Simulation summary

Heusler LuNi2Sn (space group Fm-3m); LDA; volume 15 Å³/atom; vs experiment: volume = 15.97 Å³/atom (diffraction)
Ra2CrWO6 (space group I4/mmm); r2SCAN+U; volume 14 Å³/atom